Computed values

We ran r2SCAN on NaAlGe [P4/nmm, No. 129] and found that its volume is 21 Å3/atom. Experimentally, it has a volume of 21.46 Å³/atom (diffraction). We ran r2SCAN on Zn2GaO2N [Cmc21] and found that its 1D u_rms(Zn) at 0 K is 0.042 angstrom, its 1D u_rms(Ga) at 0 K is 0.037 angstrom, its 1D u_rms(O) at 0 K is 0.053 angstrom and its 1D u_rms(N) at 0 K is 0.050 angstrom. When lithium orthoniobate [P2/c, No. 13] is calculated with PET-OMAD-S (machine-learned potential), the bulk modulus B is 93 GPa. We ran r2SCAN with the coupling to phonons on Zr2Mo2C3 [C2/m, No. 12] (spin-orbit: if heavy) and found that its Sommerfeld constant from r2SCAN with any spin-orbit coupling correction included is 10.27 mJ/(mol K²). When Ag8Ni [I4/mmm] (on the lattice of Pt8Ni) is calculated with PBEsol, the average distance from each atom to its closest neighbor is 2.697 angstrom and the mean distance d_avg of the 12 nearest atoms from the Ag site is 2.747 angstrom. When TlV3O8 [P2_1/m, No. 11] is calculated with r2SCAN+U, the total magnetic moment per atom is 0.0 Bohr magnetons per atom. We ran r2SCAN on Nb6Sn5 [Immm, No. 71] and found that its ΔHf is -0.2 eV/atom. When CaCuZnAl [R3m, No. 160] is calculated with r2SCAN, the volume-specific absorption cross-section σ_abs/V of a small sphere in H₂O (400–700 nm) is 29 μm²/μm³ and the volume-specific absorption cross-section σ_abs/V of a small sphere in H₂O (700–1350 nm) is 5.9 μm²/μm³.